Within DFT-r2SCAN, HfTiNi4Al2 in P-6m2 is found to have a principal EFG component Vzz at the Hf site of -17.6 ×10²¹ V/m², a η of the EFG at Hf of 0.00, a modulus of the hafnium nuclear quadrupole coupling e²Qq/h of 1435 MHz, a position of the highest-frequency peak in the hafnium NQR spectrum of 307 MHz, a principal EFG component Vzz at the Ti site of -4.66 ×10²¹ V/m² and a η of the EFG at Ti of 0.00. Within DFT-PBEsol, sodium telluride (Na2Te) in P4/nmm is found to have a calculated Eg of 1.55 eV. Within DFT-PBEsol, RuTi3Ni4Ge4 in P3m1 is found to have a crystal density of 8.033 g cm⁻³, an average nearest-neighbor distance ⟨dNN⟩ of 2.508 Å, a cell length a of 4.179 Å, a unit cell dimension c of 10.53 Å and a mean radius of the first coordination shell around the titanium site of 2.724 Å. Within DFT-HSE06, Cu4O(SeO3)3 in P-1 is found to have a largest absolute integrated magnetization in any Cu atomic sphere of 0.75 Bohr magnetons and a largest absolute integrated magnetization in any O atomic sphere of 0.17 Bohr magnetons. Within DFT-r2SCAN, MgAg2 in Cmcm is found to have a mean Bader atomic volume of magnesium of 6.3 Å3 and a mean Bader atomic volume of silver of 23.4 Å3. Nd4NI3Cl2 in C2/m was studied in r²SCAN+rVV10, where its nearest-neighbour Nd–N distance equals 2.45 Å, its nearest-neighbour Nd–Cl distance equals 2.81 Å and its nearest-neighbour Nd–I distance equals 3.19 Å. Within DFT (LDA), La incorporated on the Y sublattice in YPd5Te in P4/mmm (1/4 substitution) is found to have a DOS within ~0.4 eV of EF of 0.371 states/eV per atom. In the lab, Gd2CrSbO7 (alloy, Fd-3m) shows a saturation moment per atom of 1.527 μB (1.8 K, magnetisation isotherm). Gd2CrSbO7 in Imma was studied in r²SCAN+U, where its magnetic moment per atom equals 0.91 μB/atom. Within DFT-r2SCAN, TiMnAl2 in P4/mmm is found to have a modulus of elasticity in shear of 71.3 GPa, a Young's modulus (Y) of 173 GPa, a Poisson ratio (ν) of 0.21, a crystal density of 4.36 g cm⁻³, a bulk modulus under hydrostatic loading of 99.0 GPa and an elastic anisotropy index Aᵁ of 1.9. Within r²SCAN+rVV10, cubic LaAlO3(110) covered by Hf(0001) (remark: this method failed a lab check: work of separation) is found to have a work of separation per unit area of 2.31 J/m^2. As measured, NaSbO3 (Fd-3m) has a volume of 13.27 Å³/atom (diffraction). Within DFT-r2SCAN, cubic sodium antimonate in Fd-3m is found to have a cell volume per atom of 13.5 Å³/atom. LiCoGe in P4/nmm was studied in DFT-r2SCAN, where its average net Bader charge per Li atom equals 0.87 e, its average net Bader charge per Co atom equals -0.29 e and its average net Bader charge per Ge atom equals -0.58 e. Within MACE-MPA-0 (machine-learned potential), Mg6CdZnSe8 in P4/mmm (remark: without LO-TO splitting) is found to have an ω_max(Γ) of 243 cm⁻¹. Ag5Si2Te7 in Cc was studied in r²SCAN+rVV10, where its electronic DOS at the Fermi energy equals 0.46 per eV per atom. Within DFT-HSE06, FrAg3F6 in P1 is found to have a calculated Eg of 2.23 eV. Zr3Ru4Sn in R-3m was studied in DFT-r2SCAN, where its cell volume per atom equals 17.1 Å³/atom. Y4ZnSb in F-43m was studied in DFT-r2SCAN, where its magnitude of the spin contribution to the yttrium magnetic moment in the presence of SOC equals 0.13 Bohr magnetons and its net spin moment μS from a spin-orbit calculation equals 1.18 μB per formula unit. Sc2Ru3Si4 in C2/c was studied in DFT-r2SCAN, where its Sc 3d projected DOS at the Fermi level (states/eV per Sc atom) equals 0.61, its Ru 4d projected DOS at the Fermi level (states/eV per Ru atom) equals 0.54 and its Si 3p projected DOS at the Fermi level (states/eV per Si atom) equals 0.17. Within DFT-r2SCAN, the (112) face of Rb2Co3S4 in Ibam (S termination above Rb, from the bulk band edges) is found to have a surface EA of 3.45 eV. Within r²SCAN+rVV10, HfS2I2 in C2/m is found to have a calculated Eg of 1.79 eV. Ir-193 Moessbauer spectrometry of La2Ir2In in C2/c was studied in DFT-r2SCAN, where its isomer shift (IS) at the Ir site relative to Ir metal equals 1.51 mm/s. Electrons in Ba3P4O13 in P-1 was studied in HSE06+SOC, where its Seebeck coefficient at 300 K and a carrier concentration of 1e+18 cm⁻³ equals -404 μV/K, its Seebeck coefficient at 300 K and a carrier concentration of 1e+19 cm⁻³ equals -213 μV/K and its Seebeck coefficient at 300 K and a carrier concentration of 1e+20 cm⁻³ equals -68 μV/K. C8H16CuIN2 in C2221 was studied in r²SCAN+rVV10, where its hull distance equals 111 meV per atom, its crystal binding energy relative to isolated atoms equals 4.23 eV/atom, its crystal density equals 2.01 g cm⁻³ and its energy of formation including the spin-orbit interaction equals -0.150 eV/atom. La2Ga2Pb3 in C2/m was studied in DFT-r2SCAN, where its E_f equals -0.51 eV/atom. SnIrTe in P21/c was studied in DFT-r2SCAN, where its hull distance equals 2 meV per atom, its crystal binding energy relative to isolated atoms equals 4.62 eV/atom, its crystal density equals 10.65 g cm⁻³ and its energy of formation including the spin-orbit interaction equals -0.380 eV/atom. Within r²SCAN+rVV10, molybdenum ditelluride (MoTe2) in C2/m is found to have an ε2^inter(0.5 eV) of 12, an ε2^inter(0.75 eV) of 11, an ε2^inter(1 eV) of 10, an ε2^inter(1.25 eV) of 9.6, an ε2^inter(1.5 eV) of 8.0 and an ε2^inter(2 eV) of 9.8. Within r²SCAN+rVV10 with HSE06 band edges, Pna21 MgSiN2(010) on P41212 TeO2(100) is found to have a hole barrier from MgSiN2 into TeO2 of 0.63 eV and an electron barrier from TeO2 into MgSiN2 of 2.10 eV. Within r²SCAN+rVV10, Sc4BiSb3 in I4/mmm is found to have a cell volume per atom of 25.6 Å³/atom. Cs2SrCdCl6 in Fm-3m (+1.6% biaxial strain in the (110) plane) was studied in DFT-PBEsol, where its softest optical mode frequency at q = 0 (negative if unstable) equals -35.78 cm⁻¹, its mean electronic dielectric constant ε∞ equals 2.950 and its directionally averaged long-wavelength refractive index equals 1.718. Within r²SCAN+SOC, D022 VPd3 is found to have a magnetic anisotropy energy density of 0.37 MJ/m³ and an anisotropy energy E_ani of 0.14 meV per magnetic atom. Holes in AgAlS2 in P3m1 was studied in HSE06+SOC, where its maximum S²σ/τ at 300 K equals 24 ×10¹⁰ W/(m K² s), its maximum S²σ/τ at 600 K equals 61 ×10¹⁰ W/(m K² s) and its maximum S²σ/τ at 900 K equals 100 ×10¹⁰ W/(m K² s). Within DFT-HSE06, Cs2ScTe3 in Cmcm is found to have a bandgap calculated with spin–orbit coupling (SOC) of 0.00 eV.